First-principles data

Task: estimate the r²SCAN result for Sc₂Ta₃C₄ in C2/m.
Answer: volume per atom 13 Å3/atom

Q: What does r²SCAN give for Sc₈CO₃N₄ in R-3m?
A: The volume per atom is 11 Å3/atom.

Q: What does r²SCAN give for LiPd₅As in P4/mmm?
A: The volume per atom is 15 Å3/atom.

Q: What does HSE06 give for IrRhZnGa in F-43m?
A: The volume per atom is 13 Å3/atom.

Q: What does MACE-MPA-0 (machine-learned potential) give for HgCu7 in Fm-3m?
A: The volume per atom is 13 Å3/atom.

Q: What does r²SCAN give for a substitutionally disordered alloy of CuAlₓSc₁₋ₓO₂ (x = 0.9) in P6₃/mmc?
A: The volume per atom is 10 Å3/atom.

Q: What does r2SCAN+rVV10 give for KUI₆ in C2/m?
A: The volume per atom is 46 Å3/atom.

In experiments on NaO (P-62m), the volume is 12.40 Å³/atom (diffraction).
Q: What does rSCAN give for sodium peroxide in P-62m?
A: The volume per atom is 12 Å3/atom.